MoNi3 (space group Pmmn), +2.4% biaxial strain in the (010) plane by r²SCAN -> atomic volume 11.9 Å³ per atom [measured: unstrained MoNi3 (Pmmn): volume = 11.90 Å³/atom (diffraction)]
HfSiO glass (atomic ratio Hf:Si:O = 16.7:16.7:66.7), Ce dopant on a Hf site, mean over sites by HSE (remark: this method missed its lab check; a learned potential made the glass) -> vertical transition level (+1 → 0) relative to the valence band maximum 2.37 eV, vertical defect level below E_c, charge state +1 to 0 3.57 eV, vertical transition level (0 → -1) relative to the valence band maximum 4.42 eV, vertical defect level below E_c, charge state 0 to -1 1.52 eV, vertical transition level (-1 → 0) relative to the valence band maximum 1.71 eV, vertical defect level below E_c, charge state -1 to 0 4.23 eV
Bi₂CaSr₂ (space group P-3m1, no. 164) by HSE06+SOC -> Seebeck tensor component S_aa at 300 K without doping -534 μV/K, Seebeck tensor component S_aa at 600 K without doping -316 μV/K, Seebeck tensor component S_aa at 900 K without doping -248 μV/K, Seebeck coefficient S_c of the undoped material at 300 K 98 μV/K, Seebeck coefficient S_c of the undoped material at 600 K 89 μV/K, Seebeck coefficient S_c of the undoped material at 900 K 93 μV/K
Ga₅Ru₆Ta (space group Cmmm, no. 65) by r²SCAN -> Ta 5d contribution to N(E_F) in states per eV per Ta atom 0.20, Ru 4d contribution to N(E_F) in states per eV per Ru atom 1.11, Ga 4s contribution to N(E_F) in states per eV per Ga atom 0.015, Ga 4p contribution to N(E_F) in states per eV per Ga atom 0.12
As₂Br₂Cd₃Hg (space group Pmma, no. 51) by r²SCAN+rVV10 -> EFG V_zz (As) 4.84 ×10²¹ V/m², asymmetry parameter of the electric field gradient at As 0.15, magnitude of e²qQ/h at the As site 36.4 MHz, highest As NQR frequency 18.3 MHz
hcp Co (space group P6₃/mmc, no. 194) by HSEsol (remark: doubtful: the result may have an error that comes from the set-up or the analysis; without LO-TO splitting) -> highest Γ-point phonon frequency 102 1/cm
Rb4NaCe3Se8 (space group R-3m) by r²SCAN+rVV10 -> E_form -1.77 eV/atom
Br₆CeIn₂K (space group R3, no. 146) by r²SCAN+U -> d_NN(Ce–Br) 2.91 Å, d_NN(K–Br) 3.22 Å, d_NN(In–Br) 3.23 Å
AlB₂Ti₂ (space group Cmmm, no. 65) by r²SCAN with the coupling to phonons -> r2SCAN electronic specific heat coefficient γ, including any spin-orbit correction 4.62 mJ/(mol K²)
Pr2Fe2O3S2 (space group I4/mmm) by r²SCAN -> d_NN(Fe–O) 2.00 Å, d_NN(Pr–O) 2.35 Å, d_NN(Fe–S) 2.61 Å
F₆SrV (space group P-1, no. 2) by r²SCAN+U -> elastic tensor component C45 6.6 GPa, elastic tensor component C46 9.1 GPa, elastic tensor component C56 7.9 GPa
Ca2AlF7 (space group Pnma), neutral F vacancy, site 4c at 0.1 0.25 0.63, F-rich by r²SCAN -> formation energy before relaxation 7.00 eV, change in total magnetic moment 1 μ_B
CCo₄Mn₂Zn₂ (space group I4/mmm, no. 139) by r²SCAN+SOC -> orbital moment of Co for c-axis magnetisation 0.047 μ_B, orbital moment of C for c-axis magnetisation -0.002 μ_B, Co orbital moment for magnetization along the a axis 0.071 μ_B, C orbital moment for magnetization along the a axis -0.001 μ_B
CaSnSr (space group P2₁/m, no. 11) by r²SCAN shifted to the HSE06 gap -> refractive index at 589 nm for light polarized at 43° to a 4.40, refractive index along the b axis at 589 nm 3.78, refractive index at 589 nm at 43° to the c axis 4.70
CuRb₂S₄V (space group Fddd, no. 70) by r²SCAN+rVV10 and r²SCAN -> Fröhlich electron-phonon coupling parameter for holes 4.05, binding energy E_pol of a hole polaron 83 meV, effective longitudinal optical phonon frequency 20 meV
CHf₃S₃ (space group P2₁/m, no. 11) by r²SCAN -> bulk modulus B_0 98 GPa
AgCs₂S₄Ta (space group Fddd, no. 70), n-type carriers by r²SCAN+SOC -> S (900 K, doping 1e+18 cm⁻³) -774 μV/K, S (900 K, doping 1e+19 cm⁻³) -576 μV/K, S (900 K, doping 1e+20 cm⁻³) -377 μV/K, S (900 K, doping 1e+21 cm⁻³) -182 μV/K
GeNi₃ (space group I4/mmm, no. 139) by r²SCAN -> absorption cross section per unit volume of a small sphere in water from 400 to 700 nm 23 μm²/μm³, absorption cross section per unit volume of a small sphere in water from 700 to 1350 nm 4.4 μm²/μm³
Ga₅Rh₃ (space group P-1, no. 2) by r²SCAN (remark: metallic, and in good metals electrons carry most of the heat) -> K/μ 2.44, longitudinal wave speed c_L 5.09 km s⁻¹, speed of sound (transverse waves) 2.62 km s⁻¹, Debye velocity 2.93 km s⁻¹, Θ_D 354 K, amorphous limit of the lattice thermal conductivity 0.95 W/(m·K)
Ruddlesden-Popper F₇K₃Ni₂ by r²SCAN+U -> bulk modulus B_0 64 GPa
parawollastonite (CaSiO3) (space group P21/c), P on Si's site, site 4e at 0.23 0.16 0.91 by HSE -> transition level (+1/-1) above E_v 5.23 eV, transition level (+1/-1) below E_c 1.48 eV
SrNiAgGe (space group P4/nmm) by r²SCAN -> EFG V_zz (Sr) -3.97 ×10²¹ V/m², asymmetry parameter of the electric field gradient at Sr 0.00, magnitude of e²qQ/h at the Sr site 29.3 MHz, highest Sr NQR frequency 4.88 MHz, EFG V_zz (Ag) 11.9 ×10²¹ V/m², asymmetry parameter of the electric field gradient at Ag 0.00
CuYZr (space group Cmcm, no. 63) by r²SCAN -> ρ × λ (worst axis) 45.4 ×10⁻¹⁶ Ω m²
K₂Pb₂Se₆U (space group C2/m, no. 12) by r²SCAN+rVV10 -> b-axis hole effective mass 0.64 m_0, hole effective mass at 2 degrees from the crystallographic a direction 0.80 m_0, hole mass 2° off the ab-plane normal 11 m_0
P4₂/mnm GeO₂(110) on C2/m AlWO₄(20-1) by r²SCAN+rVV10 -> work of interfacial separation 2.64 J/m², smallest cross-interface atomic separation 1.85 Å, interface dipole potential 0.822 eV
Ga₇N₈Sc (space group Cm, no. 8), Sc vacancy by HSE -> emission bandwidth at 300 K for hole capture by a center of charge -1 0.42 eV
CrIn₂Rh₄Sc (space group P4/mmm, no. 123) by r²SCAN -> Sc 3d contribution to N(E_F) in states per eV per Sc atom 0.12, Cr 3d contribution to N(E_F) in states per eV per Cr atom 1.37, Rh 4d contribution to N(E_F) in states per eV per Rh atom 0.53, In 5s contribution to N(E_F) in states per eV per In atom 0.008, In 5p contribution to N(E_F) in states per eV per In atom 0.12
B₂O₅Pb₂ (space group P1, no. 1), Bi dopant on a Pb site, site 1a at 0.75 0.49 0.17 by r²SCAN with HSE06 band edges (remark: further charges may be stable) -> no. of unpaired e⁻ (charge +1) 0.00, no. of unpaired e⁻ (charge 0) 1, no. of unpaired e⁻ (charge -1) 0.00
F-43m BP(100) on R-3m AgScO₂(01-12) by r²SCAN+rVV10 -> smallest cross-interface atomic separation 1.38 Å, interface dipole potential 1.62 eV
high quartz (O₂Si), -0.8% uniaxial strain along [0001] by r²SCAN -> mean lateral strain ε_lat 0.332 %
Sr6N2Te3 (space group R-3c) by r²SCAN+rVV10 -> n(N 2p) per atom summed over filled states 4.9, occupied N 2p band center relative to the valence band maximum -0.74 eV, n(Te 5s) per atom summed over filled states 1.8, occupied Te 5s band center relative to the valence band maximum -10.65 eV, n(Te 5p) per atom summed over filled states 5.4, occupied Te 5p band center relative to the valence band maximum -2.30 eV
I4/mmm TiGa₃(112) on I4₁/a CaMoO₄(001) by r²SCAN+rVV10 -> smallest cross-interface atomic separation 1.91 Å, interface dipole potential -0.0130 eV